DFT results

NaTaI6 in #12, (010)-plane biaxial strain: -2% / HSE06+D3 / volume: 39.5 Å^3/atom
chalcopyrite CdGeAs2 in I-42d / PBE0 / effective isotropic shear modulus μ: 33.1 GPa / aggregate Young's modulus: 84.4 GPa / isotropic transverse contraction ratio: 0.276 / elastic stiffness constant C11: 95.9 GPa / elastic stiffness constant C12: 46.7 GPa / elastic stiffness constant C13: 49.0 GPa; vs observed: shear modulus = 29.5 GPa, Young's modulus = 74 GPa, Poisson's ratio = 0.32, C11 = 94.5 GPa (chalcopyrite, single crystal, 290 K, ultrasonic wave velocity), C12 = 59.6 GPa (tetragonal, single crystal, 298 K), C13 = 59.6 GPa (single crystal)
Sb3As5O14 in #2 / GW (G0W0@PBEsol) / theoretical lowest direct bandgap: 3.809 eV
Nb2Si2O8(SO4) in #9 / r²SCAN (remark: signs depend on the cell's orientation) / piezoelectric constant e31: -0.06 C/m2 / piezoelectric constant e32: -0.10 C/m2 / piezoelectric constant e33: -0.07 C/m2 / piezoelectric constant e35: 0.08 C/m2
TlAlO2 in Fd-3m, holes / HSE06 + spin-orbit coupling / (S²σ/τ)_max at room temperature: 36 ×10¹⁰ W/(m K² s) / (S²σ/τ)_max at T = 600 K: 58 ×10¹⁰ W/(m K² s) / (S²σ/τ)_max at T = 900 K: 68 ×10¹⁰ W/(m K² s)
LaY2ScP4 in #74, Imma ordering, 46% unlike pairs / r²SCAN / ΔH_f: -1.76 eV per atom
AgScSbS4 in #74 / r²SCAN (remark: has imaginary modes; without LO-TO splitting) / maximum zone-center phonon frequency (no LO-TO splitting): 344 cm-1
LiNbO3-type ZnSnO3 in R3c, N on O's site, in the growth that favours it most / r2SCAN with HSE06 band edges / defect formation energy of the 0 charge state for E_F at the valence band edge: 2.78 eV / defect formation energy of the -1 charge state for E_F at the valence band edge: 5.07 eV
Ga2TeS2 in #109, Te_S defect, defect formation energy minimized over growth conditions / r2SCAN+rVV10 with HSE06 band edges / defect formation energy at mid-gap: 0.26 eV
InAl4Sb5 in Imm2, Sb on In's site, in the growth that favours it most / r2SCAN+rVV10 with HSE06 band edges / defect formation energy at mid-gap: 1.42 eV
NaMnBr2Cl in #63 / r2SCAN+U+rVV10 / ΔH_f: -1.57 eV per atom
Zr2Zn2Al in #127 / r²SCAN / Zr 4d partial density of states at the Fermi level per eV per Zr atom: 1.03 / Zn 3d partial density of states at the Fermi level per eV per Zn atom: 0.019 / Al 3p partial density of states at the Fermi level per eV per Al atom: 0.20